PBEsol predicts that the Fe-Co compound FeCo7 [#123] has a volume of 10.5 Å³ per atom. r2SCAN gives the barium gold arsenide BaAu4As2 [#12] a volume of 24.7 Å³ per atom. r2SCAN predicts that Sc4NiPt3Cu4Sn4 [P-43m] (+3% biaxial strain in the (001) plane) has a volume of 16.8 Å³ per atom. r2SCAN+rVV10 predicts that C10H8N4O14SYb2 [#15] has a volume of 10.7 Å³ per atom. HSE06 predicts that LiSb3O4Cl2 [#38] has a volume of 16.5 Å³ per atom. PBEsol predicts that NaCdPO4 [I-4] (+1.5% biaxial strain in the (100) plane) has a volume of 15.7 Å³ per atom. Experimentally, unstrained NaCdPO4 (Pna21) has a volume of 12.71 Å³/atom (diffraction). r2SCAN+rVV10 gives Cs2NpBr4Cl2 [#12] a volume of 34.9 Å³ per atom. r2SCAN+U+rVV10 gives the chromium tin oxide CrSn2O6 [#14] a volume of 11.1 Å³ per atom. HSE06 gives Cu2TeS [#115] a volume of 20.9 Å³ per atom. r2SCAN+U gives the barium iron oxide BaFeO3 [#63] a volume of 13.5 Å³ per atom. Measurements on BaFeO3 (R3m) find a volume of 13.08 Å³/atom (293 K, diffraction). r2SCAN gives the tantalum vanadium carbide Ta2V2C3 [#12] a volume of 11.3 Å³ per atom. r2SCAN gives L21 Fe2MnSi a volume of 10.8 Å³ per atom. In experiments on it, the volume is 10.92 Å³/atom (diffraction).